Calculated properties

UZrN2 (R-3m, No. 166) was studied in DFT-r2SCAN, where its volume equals 13 Å3/atom.
Experimentally, BiPO4 (P21/c) has a band gap of 3.87 eV (powder, diffuse reflectance). monazite-type BiPO4 (P21/c, No. 14) was studied in DFT-HSE06, where its calculated bandgap equals 5.3 eV.
Within DFT (LDA), B2 PdCu (Pm-3m, No. 221) (-2% uniaxial deformation along [110]) is found to have a mean Fermi velocity ⟨v_F⟩ of 3.686 10⁵ m/s, a total energy per atom referenced to zero strain of 2.146 meV per atom and a uniaxial tensile stress (negative in compression) of -2.302 GPa.
orthorhombic ZnCl2 was studied in r2SCAN+rVV10, where its minimum optical phonon frequency at q = 0 equals 49 cm^-1, its highest phonon frequency at Γ with the non-analytical term correction equals 329 cm^-1 and its average polar-mode frequency ⟨ω⟩ equals 121 cm^-1.